Simulation summary

We ran PET-OMAD-S (machine-learned potential) on cubic ordered Mg0.25Zn0.75Te in P-43m and found that its polycrystalline shear modulus in the Voigt-Reuss-Hill approximation is 19.70 GPa, its E_VRH is 51.51 GPa, its highest phonon frequency at q = 0 for the cell used in the calculation is 266.6 cm⁻¹, its enthalpy of mixing ΔH_mix from the F-43m end members ZnTe and MgTe is 14.00 meV per atom, its isotropic Poisson ratio (VRH) is 0.307 and its longitudinal wave velocity of the polycrystalline aggregate is 3.700 km s⁻¹. We ran DFT (r2SCAN) on InTiTaO6 in Pna21 and found that its mass density is 7.06 g cm⁻³, its ΔE vs. competing phases is 10 meV per atom and its cohesive energy per atom is 6.42 eV/atom. We ran hybrid DFT (HSE06) on K2Na3LiSb2 in P-4m2 and found that its calculated band-gap energy is 1.6 eV. We ran r²SCAN+rVV10 on orthorhombic RbBaInThTe5 in Cmc21 and found that its B0 is 23 GPa. We ran DFT (r2SCAN) on orthorhombic Re2P in Pnma (no spin) and found that its elastic shear modulus is 197 GPa and its Young's modulus (Y) is 489 GPa. We ran r²SCAN+rVV10 on trigonal Ac2TeS2 in P-3m1 and found that its volume is 33 Å³ per atom. We ran DFT (r2SCAN) on tetragonal AlPBr4Cl4 in P-4m2 and found that its ΔHf is -1.0 eV/atom. We ran WC on MgPt in Pm-3m (remark: doubtful: it includes the strain energy of another functional's geometry) and found that its ΔE (vs. P213 phase) is -126.0 meV per atom. When delafossite CuGaO2 in R-3m is calculated with MACE-MPA-0 (machine-learned potential), the ΔHf is -1.5 eV/atom. We ran DFT-PBEsol on GaN and found that its volume is 11 Å³ per atom. In experiments on it, the volume is 11.52 Å³/atom (diffraction). We ran DFT (r2SCAN) on tetragonal LaPtIn4 in P4/mmm and found that its magnetic moment is 0.0 μB per atom. We ran DFT (r2SCAN) on cubic LiSnBi in F-43m and found that its volume is 26 Å³ per atom.